{"formula": "Ca2TiVO6", "sg": "P21/c", "xc": "r²SCAN+U", "elastic modulus c11 [GPa]": 314, "elastic modulus c12 [GPa]": 141, "elastic modulus c13 [GPa]": 112, "elastic modulus c22 [GPa]": 318, "elastic modulus c23 [GPa]": 117, "elastic modulus c33 [GPa]": 339}
{"formula": "Ag2CdSiSeS3", "sg": "Cm", "xc": "r2SCAN", "elastic modulus c46 [GPa]": 0.1}
{"formula": "BaSb3", "sg": "C2/m", "xc": "r²SCAN+rVV10", "elastic modulus c11 [GPa]": 55.7, "elastic modulus c12 [GPa]": 21.5, "elastic modulus c13 [GPa]": 22.1, "elastic modulus c22 [GPa]": 61.5, "elastic modulus c23 [GPa]": 13.4, "elastic modulus c33 [GPa]": 60.4}
{"formula": "Bi2PdO4", "sg": "P4/ncc", "xc": "r2SCAN", "elastic modulus c11 [GPa]": 68.7, "elastic modulus c12 [GPa]": 55.2, "elastic modulus c13 [GPa]": 36.3, "elastic modulus c33 [GPa]": 106, "elastic modulus c44 [GPa]": 18.9, "elastic modulus c66 [GPa]": 64.8}
{"formula": "Janus SnSeS", "sg": "P3m1", "xc": "r²SCAN+rVV10 and r²SCAN", "elastic modulus c11 [GPa]": 123, "elastic modulus c12 [GPa]": 33.4, "elastic modulus c13 [GPa]": 12.1, "elastic modulus c33 [GPa]": 28.0, "elastic modulus c44 [GPa]": 9.1, "elastic modulus c14 [GPa]": -0.9}
{"formula": "Ti2MnFe", "sg": "Fm-3m", "xc": "r2SCAN", "elastic modulus c11 [GPa]": 112, "elastic modulus c12 [GPa]": 29.6, "elastic modulus c44 [GPa]": 50.5}
{"formula": "RbAs2S4", "sg": "P-1", "xc": "r²SCAN+rVV10", "elastic modulus c24 [GPa]": -1.2, "elastic modulus c25 [GPa]": -4.0, "elastic modulus c26 [GPa]": 1.3, "elastic modulus c34 [GPa]": 9.2, "elastic modulus c35 [GPa]": 4.9, "elastic modulus c36 [GPa]": 0.3}
{"formula": "NbFe2Pt9", "sg": "P4/mmm", "xc": "r2SCAN", "elastic modulus c11 [GPa]": 353, "elastic modulus c12 [GPa]": 202, "elastic modulus c13 [GPa]": 205, "elastic modulus c33 [GPa]": 347, "elastic modulus c44 [GPa]": 126, "elastic modulus c66 [GPa]": 124}
{"formula": "BiB2O4F", "sg": "P32", "xc": "r2SCAN", "elastic modulus c11 [GPa]": 169, "elastic modulus c12 [GPa]": 32.8, "elastic modulus c13 [GPa]": 65.6, "elastic modulus c33 [GPa]": 218, "elastic modulus c44 [GPa]": 56.1, "elastic modulus c14 [GPa]": -4.4}
{"formula": "Ba3Sr5MnTi7O24", "sg": "Cm", "xc": "r²SCAN+U", "elastic modulus c46 [GPa]": -7.0}
{"formula": "V6GeP", "sg": "Pm-3", "xc": "r2SCAN", "elastic modulus c11 [GPa]": 368, "elastic modulus c12 [GPa]": 132, "elastic modulus c44 [GPa]": 102}
{"formula": "Sc4GaTe3", "sg": "P2/c", "xc": "r2SCAN", "elastic modulus c46 [GPa]": 10.9}
{"formula": "GaMoO4F", "sg": "P4/nmm", "xc": "r2SCAN", "elastic modulus c11 [GPa]": 233, "elastic modulus c12 [GPa]": 82.9, "elastic modulus c13 [GPa]": 62.4, "elastic modulus c33 [GPa]": 135, "elastic modulus c44 [GPa]": 39.8, "elastic modulus c66 [GPa]": 50.9}
{"formula": "BaTb2ZnO5", "sg": "Pnma", "xc": "r2SCAN", "elastic modulus c44 [GPa]": 57.8, "elastic modulus c55 [GPa]": 88.2, "elastic modulus c66 [GPa]": 39.0}
{"formula": "MgZnF4", "sg": "Pnc2", "xc": "r2SCAN", "elastic modulus c11 [GPa]": 174, "elastic modulus c12 [GPa]": 86.0, "elastic modulus c13 [GPa]": 71.9, "elastic modulus c22 [GPa]": 135, "elastic modulus c23 [GPa]": 88.7, "elastic modulus c33 [GPa]": 158}
{"formula": "C30H30N2O16Y2", "sg": "P-1", "xc": "r²SCAN+rVV10", "elastic modulus c45 [GPa]": -8.1, "elastic modulus c46 [GPa]": 6.8, "elastic modulus c56 [GPa]": -0.2}
{"formula": "CsLiCl2", "sg": "C2/c", "xc": "r²SCAN+rVV10", "elastic modulus c44 [GPa]": 8.0, "elastic modulus c55 [GPa]": 11.3, "elastic modulus c66 [GPa]": 4.2, "elastic modulus c15 [GPa]": -3.0, "elastic modulus c25 [GPa]": 3.2, "elastic modulus c35 [GPa]": -2.3}
{"formula": "AgNiCo3O8", "sg": "C2/m", "xc": "r²SCAN+U", "elastic modulus c46 [GPa]": -2.6}
{"formula": "TaNb6Ru", "sg": "I4/mmm", "xc": "r2SCAN", "elastic modulus c11 [GPa]": 268, "elastic modulus c12 [GPa]": 180, "elastic modulus c13 [GPa]": 142, "elastic modulus c33 [GPa]": 299, "elastic modulus c44 [GPa]": 46.1, "elastic modulus c66 [GPa]": 92.2}
{"formula": "BiScSe3", "sg": "P21/m", "xc": "r²SCAN+rVV10", "elastic modulus c46 [GPa]": 2.7}
{"formula": "C12H8N4Nd2O14", "sg": "C2/c", "xc": "r²SCAN+rVV10", "elastic modulus c46 [GPa]": -5.1}
{"formula": "Pb2Fe(CN)6 (lead ferrocyanide)", "sg": "P-3", "xc": "r²SCAN+rVV10", "elastic modulus c15 [GPa]": -3.5}
{"formula": "Ni5Te4", "sg": "I4/m", "xc": "r2SCAN", "elastic modulus c11 [GPa]": 89.4, "elastic modulus c12 [GPa]": 66.1, "elastic modulus c13 [GPa]": 50.3, "elastic modulus c33 [GPa]": 148, "elastic modulus c44 [GPa]": 26.6, "elastic modulus c66 [GPa]": 27.1}
{"formula": "Sr5Fe4MoO15", "sg": "C2/m", "xc": "r²SCAN+U", "elastic modulus c11 [GPa]": 276, "elastic modulus c12 [GPa]": 105, "elastic modulus c13 [GPa]": 102, "elastic modulus c22 [GPa]": 290, "elastic modulus c23 [GPa]": 87.8, "elastic modulus c33 [GPa]": 295}
{"formula": "HfCuSi", "sg": "Pnma", "xc": "r2SCAN", "elastic modulus c11 [GPa]": 277, "elastic modulus c12 [GPa]": 115, "elastic modulus c13 [GPa]": 93.1, "elastic modulus c22 [GPa]": 271, "elastic modulus c23 [GPa]": 129, "elastic modulus c33 [GPa]": 266}
{"formula": "Mg8Ir2Ag", "sg": "C2/m", "xc": "r2SCAN", "elastic modulus c46 [GPa]": 2.8}
{"formula": "Cr2O3", "sg": "R-3c", "xc": "r²SCAN+U", "elastic modulus c11 [GPa]": 371, "elastic modulus c12 [GPa]": 153, "elastic modulus c13 [GPa]": 173, "elastic modulus c33 [GPa]": 355, "elastic modulus c44 [GPa]": 157, "elastic modulus c14 [GPa]": -20.5, "experiment": "C11 = 374 GPa (single crystal), C12 = 148 GPa (single crystal), C13 = 175 GPa (eskolaite, 298 K), C33 = 362 GPa (eskolaite, 298 K), C44 = 159 GPa (eskolaite, 298 K)"}
{"formula": "Fe4Co", "sg": "R-3m", "xc": "r2SCAN", "elastic modulus c11 [GPa]": 347, "elastic modulus c12 [GPa]": 124, "elastic modulus c13 [GPa]": 119, "elastic modulus c33 [GPa]": 304, "elastic modulus c44 [GPa]": 90.7, "elastic modulus c14 [GPa]": -32.3}
{"formula": "CaCo2GeC", "sg": "Cmcm", "xc": "r2SCAN", "elastic modulus c11 [GPa]": 212, "elastic modulus c12 [GPa]": 79.2, "elastic modulus c13 [GPa]": 102, "elastic modulus c22 [GPa]": 273, "elastic modulus c23 [GPa]": 73.6, "elastic modulus c33 [GPa]": 249}
{"formula": "rock-salt europium monoxide", "xc": "r2SCAN", "elastic modulus c11 [GPa]": 217, "elastic modulus c12 [GPa]": 48.9, "elastic modulus c44 [GPa]": 55.5, "experiment": "C11 = 190 GPa (ultrasonic velocity), C12 = 42.5 GPa (78 K), C44 = 54 GPa (ultrasonic velocity)"}
{"formula": "MnC6H2O4N2·2H2O", "sg": "P-1", "xc": "r²SCAN+rVV10", "elastic modulus c24 [GPa]": 2.6, "elastic modulus c25 [GPa]": -9.4, "elastic modulus c26 [GPa]": -8.5, "elastic modulus c34 [GPa]": -10.4, "elastic modulus c35 [GPa]": -33.6, "elastic modulus c36 [GPa]": -7.4}
{"formula": "Hf4SnC2Sb", "sg": "P-6m2", "xc": "r2SCAN", "elastic modulus c11 [GPa]": 216, "elastic modulus c12 [GPa]": 113, "elastic modulus c13 [GPa]": 106, "elastic modulus c33 [GPa]": 263, "elastic modulus c44 [GPa]": 106}